[GGA-PBEsol] copper: highest zone-center phonon frequency of the computed cell = 255.7 cm-1, ν_H = 0.342, longitudinal sound velocity v_l (polycrystalline) = 5.107 km s⁻¹, polycrystalline shear wave velocity = 2.505 km s⁻¹, elastic Debye temperature θ_D = 372.6 K; vs measured: Poisson's ratio 0.34 (isotropic), longitudinal speed of sound 4.76 km/s (polycrystal, 295 K), transverse speed of sound 2325 m/s (fcc), Debye temperature 315 K (3-layer polytype, calorimetric, Debye curve matched to heat capacity at half of 3R)
[r2SCAN meta-GGA] K₂PbPBr in #65 (remark: doubtful: the k-mesh, or the interpolation on it, may be too coarse): highest zone-center phonon frequency of the computed cell = 275.8 cm-1
[GGA-PBEsol] cubic barium chloride: highest zone-center phonon frequency of the computed cell = 190.2 cm-1
[PET-MAD-S 1.6 (machine-learned potential)] Li₈Te₃O in #221: highest zone-center phonon frequency of the computed cell = 475.4 cm-1
[GGA-PBEsol] FeSeS in #10, 1/1 SL: highest zone-center phonon frequency of the computed cell = 415.4 cm-1, orientationally averaged effective hole mass (harmonic average) = 0.708 mₑ, G_VRH = 112.7 GPa, isotropic Young's modulus in the Voigt–Reuss–Hill (VRH) scheme = 269.9 GPa, ν_H = 0.198, longitudinal sound velocity v_l (polycrystalline) = 6.883 km s⁻¹
[GGA-PBEsol] MgZn₅S₆ in #157: highest zone-center phonon frequency of the computed cell = 360.3 cm-1, E_mix (ref. ZnS and MgS, both P63mc) = 5.884 meV/atom
[rigid-ion Morse (force field)] gahnite (zinc aluminate): highest zone-center phonon frequency of the computed cell = 959.4 cm-1
[GGA-PBE] Rb₂Sn₂O₃ in #166: highest zone-center phonon frequency of the computed cell = 640.5 cm-1
[GGA-PBEsol] rhodium: highest zone-center phonon frequency of the computed cell = 237.2 cm-1, ν_H = 0.254, longitudinal sound velocity v_l (polycrystalline) = 6.468 km s⁻¹, polycrystalline shear wave velocity = 3.712 km s⁻¹, elastic Debye temperature θ_D = 515.7 K; vs measured: Poisson's ratio 0.26 (polycrystal, 295 K), longitudinal speed of sound 6190 m/s, or 6.19 km/s, transverse speed of sound 3470 m/s, Debye temperature 480 K (0 K)
[GGA-PBEsol] L12 PtAu₃ in #221: highest zone-center phonon frequency of the computed cell = 162.9 cm-1, ΔE_mix vs. Fm3̄m Pt and Fm3̄m Au = 41.93 meV/atom
[PET-MAD-S 1.6 (machine-learned potential)] diamond-cubic Ge in Fd-3m: highest zone-center phonon frequency of the computed cell = 285.5 cm-1
[GGA-PBE] ordered Mg₀.₂₅Zn₀.₇₅O in #215: highest zone-center phonon frequency of the computed cell = 513.0 cm-1, E_mix (ref. ZnO and MgO, both F4̄3m) = -9.416 meV/atom